r2SCAN with HSE06 band edges predicts that Ga_S in gallium(III) sulfide (Ga2S3) in Imm2, orthorhombic (Wyck. 4d, x/a = 0, y/b = 0.33, z/c = 0.24) (remark: further charges may be stable) has an unpaired-electron count n_unp at a net charge of +1 of 0.00, an unpaired-electron count n_unp at a net charge of -1 of 0.00 and an unpaired-electron count n_unp at a net charge of -2 of 1.

a dielectric-dependent hybrid + spin-orbit coupling gives the junction between β-Ga0.5Al1.5O3 and β-Al1.25In0.25Ga0.5O3 on a (010) β-Ga0.5Al1.5O3 substrate a conduction band lineup (β-Al1.25In0.25Ga0.5O3 measured from β-Ga0.5Al1.5O3) of -0.888 eV, a theoretical band gap Eg of β-Ga0.5Al1.5O3 of 7.064 eV and a theoretical band gap Eg of β-Al1.25In0.25Ga0.5O3 of 6.192 eV.

MS-B86bl gives B2 PdCu in Pm-3m, cubic (external pressure of 12 GPa) a theoretical bandgap energy of 0.0 eV. Experimentally, PdCu (Pm-3m) at ambient pressure has a band gap of 0 eV (metallic, no gap).

HSE06 with independent particles gives RbGdS4 in P4/nbm an independent-particle optical dielectric constant from the HSE06 band structure of 5.13 and a HSE06 absorption coefficient at 193 nm of 104.48 per μm.

r²SCAN predicts that CaFe2O4-type strontium indate has a one-dimensional rms displacement of Sr atoms at 298 K of 0.073 Å, a one-dimensional rms displacement of In atoms at 298 K of 0.063 Å and a one-dimensional rms displacement of O atoms at 298 K of 0.076 Å.

r2SCAN+U gives sodium uranate(V) (NaUO3) in R3c, rhombohedral a DOS effective mass md* of the conduction band of 7.3 m_0, a Nc at 300 K of 5e+20 cm^-3, an energy separation to the next conduction band of the same spin of 0.00 eV and an energy separation to the next valence band of the same spin of 1.09 eV.

r²SCAN predicts that NaLi3MnH6 in R-3m has a hull distance of 36 meV atom⁻¹, an E_coh of 2.40 eV per atom and a mass density of 1.61 g/cm3.

DD-RSH-CAM gives delafossite silver indium oxide in R-3m, rhombohedral a theoretical DD-RSH-CAM band gap of 2.43 eV. Measurements on it find a band gap of 1.9 eV (α, delafossite).